r²SCAN+rVV10 run on triclinic C10H18CaO5 (space group #2) finished: bulk modulus = 24 GPa
r²SCAN+rVV10 run on monoclinic V2PaTl3Se6 (space group #12) finished: field gradient Vzz (V) = 0.77 ×10²¹ V/m², field gradient's asymmetry (V) = 0.97, quadrupole coupling size (V) = 0.973 MHz, highest NQR line (V) = 0.188 MHz
r²SCAN+rVV10 run on tetragonal YbEuH2I2 (space group #99) finished: sizes of spin moments (with spin-orbit coupling, Eu) = 6.65 μB, net spin moment (with spin-orbit coupling) = 6.97 μB per formula unit
r²SCAN+U run on CaCo3(CO3)4 (space group P1) finished: elastic constant (C24) = -14.8 GPa, elastic constant (C25) = -3.1 GPa, elastic constant (C26) = -30.5 GPa, elastic constant (C34) = -23.9 GPa, elastic constant (C35) = -22.3 GPa, elastic constant (C36) = 9.3 GPa
r²SCAN with HSE06 band edges run on tetragonal BaTiO3 (space group P4mm), La on Ti's site, in the growth that favours it most (remark: further charges may be stable; By its imaginary polar vibration the perfect crystal would distort at 0 K, and these numbers are for the undistorted form) finished: formation energy with Fermi level at valence band top (charge 0) = 2.66 eV, formation energy with Fermi level at valence band top (charge -1) = 3.07 eV
r²SCAN run on monoclinic Mo2WVNb (space group #11) finished: states at the Fermi level = 0.53 per eV per atom
r²SCAN run on rhombohedral SbSiTe3 (space group #148) finished: Frohlich coupling (hole) = 0.89, Frohlich coupling (electron) = 0.34
HSE06 run on CuSbAs2 (space group I-42d) finished: theoretical band gap = 0.0 eV
HSE06+BSE run on α-beryllium oxide, +5.4% shear deformation between [11-20] and [1-100] finished: binding energy of the lowest direct exciton = 0.648 eV, energy of the lowest bright exciton = 8.834 eV, refractive index at 589 nm with excitons = 1.792 [experimental value: unstrained BeO (P63mc): refractive index = 1.679 (extrapolated to infinite wavelength); unstrained BeO (wurtzite, P63mc): exciton binding energy = 175 meV]
r²SCAN run on tetragonal HfMg2Sc2 (space group #139) finished: unscreened plasma energy of free electrons = 3.19 eV, least unscreened plasma energy over polarisations = 1.74 eV, lowest plasmon = 13.23 eV, plasmonic quality −ε1/ε2 at 633 nm = 0.35, sunlight absorbed by an opaque piece = 37 %, daylight through a 10 nm film = 24 %
HSE06+SOC run on LaY3Sc4O12 (space group Pm), electrons finished: highest power factor over relaxation time (300 K) = 9.3 ×10¹⁰ W/(m K² s), highest power factor over relaxation time (600 K) = 19 ×10¹⁰ W/(m K² s), highest power factor over relaxation time (900 K) = 24 ×10¹⁰ W/(m K² s)
r²SCAN run on monoclinic BiInLa4 (space group #15) finished: volume = 34 Å³ per atom
HSE06 run on monoclinic GeSi4C4Sn (space group #8), substitutional Ga on the Ge site (Ga_Ge), 1 out of 5 finished: substitution energy = -0.2 eV
r²SCAN run on Sc3HfCu4 (space group R-3m) finished: interband ε2 (3 eV) = 8.6, interband ε2 (5 eV) = 7.5
r²SCAN run on WC-type molybdenum mononitride (space group #187) finished: share of the positive part of the expansion at 300 K that modes with a negative Grüneisen parameter cancel, by r2SCAN = 0.00 %, mean linear thermal expansion at 300 K in the full quasi-harmonic approximation by r2SCAN = 7.9 10⁻⁶/K
MACE-MPA-0 (machine-learned potential) run on monoclinic ScS2 (space group #12) finished: bulk modulus = 72 GPa
HSE06 run on tetragonal potassium tetrachloropalladate(II) (K2PdCl4) (space group #123) finished: theoretical band gap = 3.1 eV [experimental value: optical gap = 1.83 eV (single crystal, 8 K, optical absorption)]
r²SCAN run on rhombohedral InMg3La4 (space group #166) finished: bulk modulus = 37 GPa
r²SCAN run on orthorhombic AlIrSc (space group #62) finished: volume = 17 Å³ per atom
r²SCAN run on trigonal Zn2CaF6 (space group #162) finished: volume = 13 Å³ per atom
r²SCAN shifted to the HSE06 gap run on rhombohedral potassium hexafluoroiridate(V) (KIrF6) (space group #148) finished: theoretical onset above band gap = 0.02 eV, onset of direct absorption at 10 per μm = 2.04 eV, efficiency of an ideal solar cell 0.5 μm thick by direct absorption = 6.8 %
r²SCAN run on cubic MnNaKH6 (space group #216) (remark: doubtful: the cell and its end members may not have kept one structure) finished: energy of mixing from K2MnH6 and Na2MnH6 in the Fm-3m structure = 16.80 meV/atom
HSE06 run on hexagonal TaHf5 (space group #189) (remark: doubtful: it includes the strain energy of another functional's geometry) finished: formation energy = 0.1 eV per atom
HSE06 run on Al2Ni2PtRu, (110)-oriented film, ca. 8 Å thick finished: theoretical band gap = 0.0 eV
r²SCAN+rVV10 run on amorphous Zr91Hf9 oxide (remark: a learned potential made the glass; this method failed its lab check; its conductivities tend to be low) finished: Allen-Feldman thermal conductivity (100 K) = 0.494 W/(m K), Allen-Feldman thermal conductivity (150 K) = 0.715 W/(m K), Allen-Feldman thermal conductivity (200 K) = 0.872 W/(m K), Allen-Feldman thermal conductivity (250 K) = 0.981 W/(m K), Allen-Feldman thermal conductivity (400 K) = 1.15 W/(m K), Allen-Feldman thermal conductivity (500 K) = 1.20 W/(m K)
HSE06 run on wolframite-type scandium tantalate (space group #13), Ta self-interstitial (Ta_i) (remark: further charges may be stable) finished: transition level above valence band (+5/+3) = 3.31 eV, transition level below conduction band (+5/+3) = 2.51 eV, transition level above valence band (+3/+2) = 3.89 eV, transition level below conduction band (+3/+2) = 1.94 eV, transition level above valence band (+2/+1) = 4.01 eV, transition level below conduction band (+2/+1) = 1.81 eV
r²SCAN run on orthorhombic KBC4O8 (space group #63) finished: electrons per atom (filled shells, K 3p) = 6.0, band centre from the valence band top (filled shells, K 3p) = -10.56 eV, electrons per atom (filled shells, B 2p) = 1.1, band centre from the valence band top (filled shells, B 2p) = -7.33 eV, electrons per atom (filled shells, C 2p) = 1.9, band centre from the valence band top (filled shells, C 2p) = -6.47 eV
HSE06 run on SrZnV2O7 (space group P21/c) finished: electronic permittivity = 3.62, refractive index = 1.90, birefringence = 0.059, reflectance below the gap = 0.097, electronic polarisability = 16.4 Å³ per formula unit
r²SCAN run on cubic WTaO6 (space group #225) finished: states at the Fermi level = 0.32 per eV per atom
PBE run on monoclinic CASN (CaAlSiN3) (space group #9) finished: volume = 12 Å³ per atom
r²SCAN shifted to the HSE06 gap run on CuGeSbO5 (space group C2/c) finished: refractive index at long wavelengths = 2.74, electronic permittivity = 7.51, refractive index at 589 nm = 1.68, birefringence at long wavelengths = 0.923, birefringence at 589 nm = 0.520, onset of direct absorption at 1 per μm = 0.86 eV
r²SCAN+U run on tetragonal Ac3Cu2CmO8 (space group #99) finished: formation energy = -2.8 eV per atom